First-principles data

When In₉Rh₂Ca (P6/mmm) is calculated with DFT (r2SCAN), the E_above_hull is 54 meV per atom, the energy of cohesion is 3.24 eV atom⁻¹, the DOS(E_F) is 0.31 per eV per atom, the Sommerfeld constant without mass enhancement is 8.9 mJ/(mol K²) and the density is 7.43 g cm⁻³.
When HgBeSe2 (I-42d) is calculated with DFT (r2SCAN), the average atomic volume at 300 K is 22.61 Å^3/atom, the density ρ at T = 300 K is 6.75 g cm⁻³, the bulk modulus without zero-point or thermal effects is 63 GPa, the 0 K bulk modulus is 62 GPa, the 300 K bulk modulus is 61 GPa and the Cp at 300 K is 90.4 J/(mol K).
We ran r2SCAN, harmonic, at constant volume on La2Sn2O7 (Fd-3m) and found that its r²SCAN-calculated harmonic lattice heat capacity C_v at 298 K is 219 J/(mol K).
We ran DFT (r2SCAN) on Gd₂O₃ (gadolinium oxide) (Ia3̄) and found that its average atomic volume at 300 K is 15.89 Å^3/atom, its density ρ at T = 300 K is 7.58 g cm⁻³, its bulk modulus without zero-point or thermal effects is 142 GPa, its 0 K bulk modulus is 139 GPa, its 300 K bulk modulus is 137 GPa and its Cp at 300 K is 105.0 J/(mol K). In experiments on it, the volume is 15.70 Å³/atom (diffraction), the density is 7.407 g/cm³ (cubic D5_3), the bulk modulus is 118 GPa (cubic C-type, Birch-Murnaghan fit with free pressure derivative 13.9, uncertainty 21 GPa, high-pressure XRD) and the heat capacity is 106.7 J/(mol K) (298.15 K).
When Ba3Sr3Ag2Au (P-62m) is calculated with DFT (r2SCAN), the E_above_hull is 60 meV per atom, the energy of cohesion is 2.56 eV atom⁻¹, the DOS(E_F) is 0.88 per eV per atom, the Sommerfeld constant without mass enhancement is 18.63 mJ/(mol K²), the density is 5.12 g cm⁻³ and the energy of formation including the spin-orbit interaction is -0.271 eV atom⁻¹.
When AgCoLa (Pmma) is calculated with DFT (r2SCAN), the E_above_hull is 82 meV per atom, the energy of cohesion is 3.94 eV atom⁻¹, the DOS(E_F) is 0.55 per eV per atom, the Sommerfeld constant without mass enhancement is 3.84 mJ/(mol K²) and the density is 7.42 g cm⁻³.
We ran PBEsol+DMFT on NiSe (R-3m) and found that its γ_el is 4.778 mJ/(mol K²).
We ran PBEsol+DMFT on Al₃CoTi₂ (R3̄m) (at 8 GPa) and found that its γ_el is 16.512 mJ/(mol K²).
When GaAuNi₂ (Cmmm) is calculated with PBEsol+DMFT, the γ_el is 7.644 mJ/(mol K²).
When Al₂Rh₄MgY (P4/mmm) is calculated with DFT (r2SCAN), the E_above_hull is 75 meV per atom, the energy of cohesion is 5.25 eV atom⁻¹, the DOS(E_F) is 0.23 per eV per atom, the Sommerfeld constant without mass enhancement is 4.40 mJ/(mol K²) and the density is 7.93 g cm⁻³.
We ran r2SCAN+rVV10 on NiNb₂Te₅ (Cmcm) and found that its E_above_hull is 8 meV per atom, its energy of cohesion is 4.34 eV atom⁻¹, its DOS(E_F) is 0.24 per eV per atom, its Sommerfeld constant without mass enhancement is 4.56 mJ/(mol K²), its density is 6.83 g cm⁻³ and its energy of formation including the spin-orbit interaction is -0.468 eV atom⁻¹.
When Bi2ZnSnO6 (P21/c) is calculated with DFT (r2SCAN), the heat capacity at 50 K and constant volume is 52 J/(mol K), the heat capacity at 100 K and constant volume is 108 J/(mol K), the heat capacity at 200 K and constant volume is 178 J/(mol K), the heat capacity at 298 K and constant volume is 209 J/(mol K), the heat capacity at 600 K and constant volume is 238 J/(mol K) and the heat capacity at 1000 K and constant volume is 245 J/(mol K).